{"formula": "Bi₂AuF₁₂", "sg": "No. 2", "xc": "r²SCAN+rVV10", "bulk/shear modulus ratio": 2.24, "speed of longitudinal sound waves [km s⁻¹]": 2.26, "S-wave velocity V_S [km s⁻¹]": 1.20, "average acoustic velocity [km s⁻¹]": 1.34, "characteristic Debye temperature Θ [K]": 163, "minimum lattice thermal conductivity [W m⁻¹ K⁻¹]": 0.44}
{"formula": "chalcopyrite TlCuS2", "sg": "I-42d", "xc": "r²SCAN", "DOS at the Fermi level (SOC included) [per eV per atom]": 0.006}
{"formula": "FeTa₂Se₆", "sg": "No. 12", "xc": "HSE06", "theoretical band gap [eV]": 0.00}
{"formula": "Ni₃O₄", "sg": "No. 65", "xc": "PBEsol+U", "static dielectric constant κ": 10.3}
{"formula": "3C-gallium phosphide", "case": "pair made of a tellurium-for-phosphorus substitution and a nitrogen-for-phosphorus substitution", "xc": "HSE06", "remark": "the host may rearrange around N_P–Te_P(-1)", "transition level (+1/−1) above E_v [eV]": 1.90, "transition level (+1/−1) below E_c [eV]": 0.34}
{"formula": "Fe₂Pd₂Au", "sg": "No. 12", "xc": "r²SCAN", "44 component of the elastic stiffness tensor in Voigt notation [GPa]": 51.7, "55 component of the elastic stiffness tensor in Voigt notation [GPa]": 43.2, "66 component of the elastic stiffness tensor in Voigt notation [GPa]": 93.8, "15 component of the elastic stiffness tensor in Voigt notation [GPa]": 36.3, "25 component of the elastic stiffness tensor in Voigt notation [GPa]": -12.6, "35 component of the elastic stiffness tensor in Voigt notation [GPa]": -32.4}
{"formula": "RuV(BO₃)₂", "sg": "No. 148", "xc": "r²SCAN", "theoretical direct gap E_g^dir [eV]": 0.20}
{"formula": "barium pentafluoroaluminate", "sg": "No. 15", "xc": "r²SCAN", "volume [Å³/atom]": 14.0, "lab value": "BaAlF5 (P212121): volume = 13.55 Å³/atom (diffraction)"}
{"formula": "Ca₂Ni₃AgSb₄", "sg": "No. 115", "xc": "r²SCAN", "interband imaginary permittivity ε″ at 3 eV": 11, "interband imaginary permittivity ε″ at 5 eV": 8.4}
{"formula": "SrLaAgSe₃(100) slab", "sg": "No. 11", "case": "film 22.9 angstroms in thickness", "xc": "HSE06", "VBM depth below vacuum [eV]": 5.66}
{"formula": "cesium triborate", "sg": "No. 19", "xc": "r²SCAN", "G [GPa]": 12.8, "Young's modulus [GPa]": 33.5, "Poisson's ratio (μ)": 0.31, "density ρ [g/cm3]": 3.31, "bulk modulus −V(∂P/∂V) [GPa]": 28.3, "universal anisotropy": 34, "lab value": "density = 3.357 g/cm³ (single crystal)"}
{"formula": "ZrMnSb", "sg": "P4/nmm", "xc": "MACE-MPA-0 (machine-learned potential)", "remark": "doubtful: it relaxed to a cell whose proportions differ from the given one's by over 8%", "G_H [GPa]": 42.34, "Young's modulus (Voigt–Reuss–Hill average) [GPa]": 111.1, "stiffness matrix element C11 [GPa]": 134.2, "stiffness matrix element C12 [GPa]": 80.97, "stiffness matrix element C13 [GPa]": 74.91, "stiffness matrix element C33 [GPa]": 155.6}
{"formula": "Sc₂NS", "sg": "No. 194", "xc": "r²SCAN", "ρλ product along the least favorable axis [×10⁻¹⁶ Ω m²]": 84.0}
{"formula": "ordered MgS₀.₈Te₀.₂", "sg": "No. 119", "case": "-2% biaxial strain parallel to (001)", "xc": "r²SCAN", "minimum optical phonon frequency ω_min at the Γ point (imaginary modes negative) [cm^-1]": 50.69, "ε_∞ (isotropic average)": 4.086, "directionally averaged long-wavelength refractive index": 2.021, "n_e − n_o": 0.000}
{"formula": "LiCrGe2O6", "sg": "P21/c", "xc": "r²SCAN+U", "theoretical band gap [eV]": 3.09}
{"formula": "GaSe (0001) [P-6m2]/MoSe₂ (0001) [P6₃/mmc] stack", "xc": "r²SCAN+rVV10", "work of separation (WoS) [J/m^2]": 0.255, "d_min (film–substrate) [angstrom]": 3.66, "interface dipole [eV]": -0.0339}